DFT results

orthorhombic Al2La2Y (Cmmm)
functional: HISS
average DOS within approximately ±0.2 eV of the Fermi level: 0.850 states/eV per atom

hexagonal SnTe2 (P63mc), biaxial ε∥ = -3%, (0001) plane
functional: LDA (VWN)
average DOS within approximately ±0.2 eV of the Fermi level: 0.499 states/eV per atom

TiRh2Ni (P4/mmm)
functional: PBEsol
average DOS within approximately ±0.2 eV of the Fermi level: 0.907 states/eV per atom
average electron speed at the Fermi level: 3.384 10⁵ m/s
VRH shear modulus G: 128.1 GPa
Hill-averaged Young's modulus: 327.1 GPa
stiffness matrix element C11: 373.6 GPa
stiffness matrix element C12: 170.0 GPa

cubic PdSi (P213)
functional: rSCAN
average DOS within approximately ±0.2 eV of the Fermi level: 0.311 states/eV per atom

tetragonal CdGeAs2 (P-4m2), at the lattice parameters of ZnGeAs2
functional: PBEsol
average DOS within approximately ±0.2 eV of the Fermi level: 0.112 states/eV per atom

cubic ordered PuAs0.75P0.25 (Pm-3m), biaxial ε∥ = +0.5%, (001) plane
functional: MGGAC
average DOS within approximately ±0.2 eV of the Fermi level: 0.617 states/eV per atom
spin polarization near the Fermi level: 77.54 %
largest atomic spin magnetic moment: 4.903 μ_B

Ca2Pt2Al (Immm), +1.5% uniaxial strain along [001]
functional: BLYP
average DOS within approximately ±0.2 eV of the Fermi level: 0.433 states/eV per atom
energy relative to the unstrained structure: 1.377 meV/atom
uniaxial stress (tension positive): 1.152 GPa

1T-VS2 (P-3m1), +2.4% uniaxial strain along [11-20], other dimensions held
functional: r²SCAN+D3(BJ)
average DOS within approximately ±0.2 eV of the Fermi level: 0.331 states/eV per atom
average electron speed at the Fermi level: 1.371 10⁵ m/s
spin polarization near the Fermi level: 89.54 %
largest atomic spin magnetic moment: 1.132 μ_B
energy relative to the unstrained structure: 4.264 meV/atom
uniaxial stress (tension positive): 3.164 GPa

CuAl2-type NiTa2, biaxial ε∥ = +1.5%, (001) plane
functional: r²SCAN+SOC
average DOS within approximately ±0.2 eV of the Fermi level: 0.867 states/eV per atom
energy relative to the unstrained structure: 9.602 meV/atom
mean in-plane stress (negative in compression): 6.458 GPa

tetragonal TaTi5Sb2 (P-4m2), uniaxial [001] strain of -1%
functional: r2SCAN
remark: doubtful: the average over energy may be far from the value at the Fermi level itself, and can even change the other way
average DOS within approximately ±0.2 eV of the Fermi level: 1.472 states/eV per atom

tetragonal Ni2P (I4/mcm), at the lattice parameters of Ni2B
functional: r2SCAN
average DOS within approximately ±0.2 eV of the Fermi level: 0.256 states/eV per atom

tetragonal Nb2MgSi2 (P4/mbm), at the lattice parameters of MgMo2Si2
functional: HISS+SOC
average DOS within approximately ±0.2 eV of the Fermi level: 0.398 states/eV per atom

LuScZnIn (I4/mmm)
functional: r²SCAN+SOC
average DOS within approximately ±0.2 eV of the Fermi level: 0.621 states/eV per atom

hexagonal SnPdSc (P-62m), under uniaxial strain of +2% in the [0001] direction, other dimensions fixed
functional: WC
average DOS within approximately ±0.2 eV of the Fermi level: 0.367 states/eV per atom

tetragonal Rh4Mo (I4/mmm)
functional: r²SCAN+SOC
remark: doubtful
average DOS within approximately ±0.2 eV of the Fermi level: 1.065 states/eV per atom

bcc Mo, uniaxial [110] strain of -1%
functional: revTPSS
average DOS within approximately ±0.2 eV of the Fermi level: 0.607 states/eV per atom
average electron speed at the Fermi level: 8.018 10⁵ m/s
Drude ħω_p (rms average over x, y and z): 8.655 eV
mean ρ0 × λ over crystal directions: 6.053 10⁻¹⁶ Ω m²
experiment: Mo (Im-3m): product of resistivity and mean free path = 6.2 10⁻¹⁶ Ω m² (film, 295 K, by Fuchs' model, Fuchs-Sondheimer fit of resistivity against thickness); unstrained Mo (Im-3m): plasma energy = 5.78 eV (from infrared Drude fit, optical)